Simulation summary

Q: What does r2SCAN meta-GGA give for AlFe5Hf4 (No. 123)?
A: The reflectance (450 nm) is 48 %, the reflectance (550 nm) is 50 %, the reflectance (633 nm) is 50 % and the reflectance (650 nm) is 51 %.

Task: estimate the DFT (PBEsol) result for TaTiO4 (No. 14).
Answer: formation energy -2.93 eV per atom

Task: estimate the AM05 result for Si5C3Ge2 (No. 44) (remark: doubtful: it includes the strain energy of another functional's geometry).
Answer: formation energy 0.10 eV per atom

Task: estimate the HSE06 hybrid DFT result for HoNaP4O12 (No. 14) (remark: 4f levels left out).
Answer: calculated least direct gap 7.70 eV

Q: What does r²SCAN+rVV10 give for P-4m2 AlGaAs2(100) [zincblende (110)] on I-42d CdSiAs2(110)?
A: The work of separation is 1.70 J/m², the shortest distance across is 2.40 Å and the interface dipole is 0.03 eV.

Task: estimate the r²SCAN shifted to the HSE06 gap result for Np3PdCs2O12 (No. 166).
Answer: refractive index at 589 nm (across c) 2.31 and refractive index at 589 nm (along c) 2.46

Task: estimate the r²SCAN+U result for CsBa2Co2F11 (I-4m2).
Answer: largest spin moment within a sphere 3.13 μB, mean spin splitting in the top 1 eV of filled states 0.010 eV, mean spin splitting in the bottom 1 eV of empty states 0.007 eV and best other order less best altermagnet 0.5 meV per magnetic atom

Q: What does r²SCAN+rVV10 give for InGeSiP (Pmm2)?
A: The lowest optical vibration at Γ is 56 cm⁻¹, the highest vibration at Γ, with the longitudinal shift is 449 cm⁻¹ and the polar coupling factor 1/ε∞ − 1/ε0 is 0.0101.

Q: What does r2SCAN meta-GGA give for a neutral oxygen vacancy defect in gamma-BaP2O6 (Wyckoff 4e, x = 0.29, y = 0.03, z = 0.82, oxygen-rich growth conditions)?
A: The formation energy is 4.21 eV.

Q: What does r2SCAN meta-GGA give for Heusler AlCo2Ti (+2% strain along the [110] axis, no transverse cell relaxation)?
A: The density of states within about 0.2 eV of the Fermi level is 0.298 states/eV per atom, the mean Fermi velocity is 4.501 10⁵ m/s, the spin polarisation near the Fermi level is 97.72 %, the largest spin moment on one atom is 0.842 μB, the energy relative to the unstrained cell is 5.291 meV/atom and the uniaxial stress, positive in tension is 6.721 GPa.
As measured, unstrained AlCo2Ti (Fm-3m) has an ordered moment of 0.35 μB (for Co).

Q: What does r²SCAN with the coupling to phonons give for hexagonal TaB2?
A: The Sommerfeld coefficient γ in r2SCAN is 4.65 mJ/(mol K²).

Q: What does r2SCAN meta-GGA give for Sn2PdIrLa (No. 11)?
A: The formation energy is -0.79 eV per atom.

Task: estimate the r2SCAN meta-GGA result for Sn2Zr5C3 (No. 166).
Answer: mean interband ε2 from 800 to 2500 nm 26

Q: What does r²SCAN+rVV10 give for a Ni3B(010)/Sb2Te3(0001) stack?
A: The shortest distance across is 2.45 Å and the interface dipole is 0.53 eV.

Q: What does r²SCAN with HSE06 band edges give for a substitutional fluorine impurity at the oxygen site in ordered Ga1.5Al0.5O3 (No. 148) (Wyckoff position 18f (0.01, 0.7, 0.12), at the chemical potential limit most favorable to the defect)?
A: The formation energy with Fermi level in mid gap is -0.34 eV.

Task: estimate the r2SCAN meta-GGA result for AlZn2CuS4(103) surface (No. 82).
Answer: surface energy 0.71 J/m²

Q: What does r²SCAN+U give for Ti8O15 (P-1)?
A: The largest atomic moment is 0.53 μB, the magnetisation is 0.00 T and the lead of parallel spins over the best other order is -11 meV per magnetic atom.

Q: What does r2SCAN meta-GGA give for tetragonal InAgSe2 (under uniaxial strain of +1.6% in the [001] direction)?
A: The volume is 28.1 Å³ per atom.
In the lab, unstrained InAgSe2 (I-42d) shows a volume of 27.00 Å³/atom (diffraction).

Task: estimate the r2SCAN meta-GGA result for SrCaPd2P2 (P-3m1).
Answer: absorption of a small sphere in water (400 to 700 nm) 28 μm²/μm³ and absorption of a small sphere in water (700 to 1350 nm) 6.4 μm²/μm³

Task: estimate the HSE06 hybrid DFT result for Co2Ru2NbZr (No. 44).
Answer: density of states within about 0.2 eV of the Fermi level 0.835 states/eV per atom

Q: What does r2SCAN meta-GGA give for AlTa3C2 MAX phase?
A: The nearest neighbours (Ta–C) is 2.19 Å and the nearest neighbours (Ta–Al) is 2.85 Å.

Task: estimate the r2SCAN meta-GGA result for AlGa4LuLa2O12 (No. 73).
Answer: volume 12.1 Å³ per atom

Task: estimate the r²SCAN+rVV10 with HSE06 band edges result for a CdO(100)/SnSe2(0001) junction.
Answer: valence offset (film less substrate) 0.26 eV and conduction offset (film less substrate) -0.13 eV

Q: What does r²SCAN+rVV10 give for a V2C(110)/Ir(111) stack?
A: The work of separation is 5.92 J/m², the shortest distance across is 2.27 Å and the contact potential is -2.00 eV.

Q: What does r2SCAN meta-GGA give for SrMgAu2Zn (I-4m2)?
A: The reflectance (450 nm) is 69 %, the reflectance (550 nm) is 66 %, the reflectance (633 nm) is 72 % and the reflectance (650 nm) is 75 %.

Task: estimate the r²SCAN + SOC result for Ag3LiO2 (No. 72) (remark: The undoped crystal's own electrons and holes change the coefficient by 10 μV/K or more up to 10¹⁸ per cm³ at 900 K, and the second set's often at heavier doping and lower temperature too. Those values hang on the gap, and on giving electrons and holes the same relaxation time. r2SCAN usually makes a gap too narrow. HSE06 gives these bands a gap of 1.83 eV).
Answer: undoped Seebeck coefficient with scattering by density of states (600 K) -38 μV/K and undoped Seebeck coefficient with scattering by density of states (900 K) -266 μV/K

Q: What does r²SCAN+rVV10 give for CH6N8O5 (No. 11)?
A: The shear modulus is 9.7 GPa, the Young's modulus is 25.2 GPa, the Poisson ratio is 0.31, the density is 1.84 g/cm³, the hydrostatic bulk modulus is 18.8 GPa and the universal anisotropy index is 6.2.

Q: What does r2SCAN meta-GGA give for V3N2 (No. 167)?
A: The interband ε2 (0.5 eV) is 51, the interband ε2 (0.75 eV) is 61, the interband ε2 (1 eV) is 52, the interband ε2 (1.25 eV) is 37, the interband ε2 (1.5 eV) is 29 and the interband ε2 (2 eV) is 25.

Task: estimate the r²SCAN+U+rVV10 shifted to the HSE06 gap result for V2TlCsBr8 (No. 148).
Answer: onset of direct absorption at 1 per μm 3.02 eV, calculated onset above band gap 0.04 eV, onset of direct absorption at 10 per μm 3.09 eV, direct absorption at 589 nm 0.00 per μm and efficiency of an ideal solar cell 0.5 μm thick by direct absorption 3.8 %

Task: estimate the PET-OMAD-S (machine-learned potential) result for Sc2CaO4 (No. 63).
Answer: shear modulus (Hill average) 86.67 GPa, Young's modulus (Hill average) 218.4 GPa, Poisson's ratio (Hill average) 0.260, longitudinal speed of sound in a polycrystal 8.234 km/s, transverse speed of sound in a polycrystal 4.688 km/s and elastic Debye temperature 684.0 K

Task: estimate the r2SCAN meta-GGA result for ZnPt4La (No. 187).
Answer: electrons per atom (filled shells, Zn 3d) 9.9 and band centre from the Fermi level (filled shells, Zn 3d) -7.51 eV

Task: estimate the r²SCAN+rVV10 result for Al2Te3 (No. 9).
Answer: energy above hull 0.0 meV/atom, cohesive energy 3.53 eV/atom, density 4.57 g/cm³ and formation energy with spin-orbit coupling -0.516 eV/atom
Experiment gives Al2Te3 (hexagonal) a density of 4.5 g/cm³ (298 K). Experiment gives Al2Te3 (phase not stated) a cohesive energy of 3.36 eV per atom (heats of formation) and a formation enthalpy of -78 kcal/mol (298 K, combustion microbomb calorimetry).